Calculated properties

| formula | symmetry | case | method | remark | result | observed |
|---|---|---|---|---|---|---|
| orthorhombic gadolinium orthoferrite | - | - | r2SCAN+rVV10 | - | lattice parameter a 5.602 angstrom; cell parameter along the b axis 7.632 angstrom; length of lattice vector c 5.316 angstrom | a = 5.596, b = 7.656, c = 5.335 Å (powder XRD, on the paper's own axes) |
| As2SSe2 | R-3m | -1.5% biaxial strain in the (0001) plane | r2SCAN+D3(BJ) | - | lattice parameter a 3.654 angstrom; length of lattice vector c 28.06 angstrom; crystal density 5.218 g/cm3; mean nearest-neighbour distance 2.602 angstrom; minimum first-shell distance around Se 2.583 angstrom; maximum first-shell bond length around selenium 2.583 angstrom | - |
| In5GaN5As | Cm | -1% biaxial strain in the (001) plane | DFT-r2SCAN | - | lattice parameter a 13.34 angstrom; cell parameter along the b axis 3.542 angstrom; length of lattice vector c 8.632 angstrom; crystal density 6.660 g/cm3; mean nearest-neighbour distance 2.148 angstrom; minimum first-shell distance around Ga 2.012 angstrom | - |
| B2 TiIr | - | at 8 GPa | DFT-r2SCAN | - | lattice parameter a 3.074 angstrom; crystal density 13.72 g/cm3; mean nearest-neighbour distance 2.662 angstrom; minimum first-shell distance around Ir 2.662 angstrom; maximum first-shell bond length around iridium 2.662 angstrom; volume change -3.146 % | - |
| Sc2Ni2In | P4/mbm | - | DFT-r2SCAN | - | lattice parameter a 7.132 angstrom; length of lattice vector c 3.332 angstrom; crystal density 6.312 g/cm3; mean nearest-neighbour distance 2.622 angstrom; minimum interatomic distance 2.474 angstrom | a = 7.168, c = 3.332 Å (X-ray powder diffraction) |
| trigonal sodium indium telluride NaInTe$_2$ | P$\bar{3}$m1, No. 164 | - | DFT-r2SCAN | - | lattice parameter a 4.305 angstrom; length of lattice vector c 7.556 angstrom; crystal density 5.380 g/cm3; mean nearest-neighbour distance 3.064 angstrom | - |
| CrPt3 | I4/mmm | - | DFT-PBEsol | - | lattice parameter a 3.845 angstrom; length of lattice vector c 7.773 angstrom | - |
| cubic antiperovskite Mg$_3$NSb | - | at 15 GPa | DFT-r2SCAN | - | lattice parameter a 4.155 angstrom; crystal density 4.832 g/cm3; mean nearest-neighbour distance 2.249 angstrom; minimum first-shell distance around N 2.077 angstrom; maximum first-shell bond length around nitrogen 2.077 angstrom; volume change -12.29 % | - |
| BaTiO3 | C2/m | - | DFT-r2SCAN | - | lattice parameter a 14.24 angstrom; cell parameter along the b axis 3.836 angstrom; length of lattice vector c 6.576 angstrom | - |
| Sc3Ir2Tl | P4/mmm | - | DFT-r2SCAN | - | lattice parameter a 3.143 angstrom; length of lattice vector c 11.49 angstrom; crystal density 10.59 g/cm3; mean nearest-neighbour distance 2.828 angstrom; average distance from Ir to its 8 nearest neighbors 2.780 angstrom | - |
| Ti3Ni2Zn | P4/mmm | - | DFT-r2SCAN | doubtful: the k-mesh, or the interpolation on it, may be too coarse | lattice parameter a 3.052 angstrom; length of lattice vector c 9.012 angstrom | - |
| GeSi2 | C2/m | - | DFT-r2SCAN | - | lattice parameter a 12.92 angstrom; cell parameter along the b axis 3.899 angstrom; length of lattice vector c 5.511 angstrom; crystal density 3.406 g/cm3; mean nearest-neighbour distance 2.368 angstrom; conventional unit cell angle β 115.2 ° | - |
| trigonal calcium zinc nitride CaZn$_2$N$_2$ | P$\bar{3}$m1, No. 164 | - | BLYP | - | lattice parameter a 3.511 angstrom; length of lattice vector c 6.156 angstrom | a = 3.464, c = 6.01 Å (powder X-ray diffraction) |
| monoclinic Sb$_7$PS$_{12}$ | Pm, No. 6 | - | HSE06+D3 | - | lattice parameter a 11.21 angstrom; cell parameter along the b axis 3.754 angstrom; length of lattice vector c 11.52 angstrom; crystal density 4.346 g/cm3; mean nearest-neighbour distance 2.436 angstrom; conventional unit cell angle β 90.76 ° | - |
| rhombohedral V-Mo compound V$_3$Mo$_2$ | R$\bar{3}$m, No. 166 | - | DFT-r2SCAN | - | lattice parameter a 4.246 angstrom; length of lattice vector c 13.62 angstrom; crystal density 8.078 g/cm3; mean nearest-neighbour distance 2.599 angstrom | - |
| NaAlGe | P4/nmm | - | r2SCAN0 | - | lattice parameter a 4.129 angstrom; length of lattice vector c 7.346 angstrom | a = 4.163, c = 7.415 Å (anti-PbFCl type, tetragonal, XRD) |
| trigonal cobalt selenide CoSe | P$\bar{3}$m1, No. 164 | - | r2SCAN+rVV10 | - | lattice parameter a 3.682 angstrom; length of lattice vector c 6.119 angstrom | - |
| orthorhombic ordered PbSe$_{0.25}$Te$_{0.75}$ | Cmmm, No. 65 | - | DFT-r2SCAN | - | lattice parameter a 9.119 angstrom; cell parameter along the b axis 12.89 angstrom; length of lattice vector c 4.560 angstrom | - |
| rhombohedral CsClF$_6$ | R$\bar{3}$, No. 148 | - | DFT-r2SCAN | - | lattice parameter a 7.786 angstrom; length of lattice vector c 7.880 angstrom; crystal density 3.400 g/cm3; mean nearest-neighbour distance 1.964 angstrom; minimum first-shell distance around Cl 1.797 angstrom; maximum first-shell bond length around chlorine 1.797 angstrom | - |
| B19 WIr | Pmma, No. 51 | +1.2% uniaxial strain along [001] | DFT-r2SCAN | - | lattice parameter a 4.436 angstrom; cell parameter along the b axis 2.763 angstrom; length of lattice vector c 4.884 angstrom; crystal density 20.86 g/cm3; mean nearest-neighbour distance 2.716 angstrom; minimum first-shell distance around Ir 2.716 angstrom | WIr (Pmma): a = 4.452, b = 2.76, c = 4.811 Å (diffraction, on the paper's own axes) |
| tetragonal Sc-Zr-In compound Sc$_2$ZrIn | P4/mmm, No. 123 | - | DFT-r2SCAN | - | lattice parameter a 3.343 angstrom; length of lattice vector c 8.282 angstrom; crystal density 5.308 g/cm3; mean nearest-neighbour distance 3.122 angstrom | - |
| rhombohedral Bi$_3$SbSeTe$_5$ | R3m, No. 160 | +3% biaxial strain in the (0001) plane | HSE06+D3 | - | lattice parameter a 4.434 angstrom; length of lattice vector c 59.50 angstrom; crystal density 7.208 g/cm3; mean nearest-neighbour distance 3.051 angstrom; minimum first-shell distance around Te 3.023 angstrom; maximum first-shell bond length around tellurium 3.271 angstrom | - |
| hexagonal platinum selenide PtSe | P6$_3$/mmc, No. 194 | - | DFT-r2SCAN | - | lattice parameter a 3.942 angstrom; length of lattice vector c 5.568 angstrom; crystal density 12.15 g/cm3; mean nearest-neighbour distance 2.668 angstrom; average distance from Se to its 6 nearest neighbors 2.668 angstrom | - |
| BaCdOSe | P63mc | -0.75% biaxial strain in the (0001) plane | DFT-r2SCAN | - | lattice parameter a 4.276 angstrom; length of lattice vector c 12.78 angstrom; crystal density 5.657 g/cm3; mean nearest-neighbour distance 2.375 angstrom; minimum first-shell distance around Cd 2.126 angstrom; maximum first-shell bond length around cadmium 2.126 angstrom | - |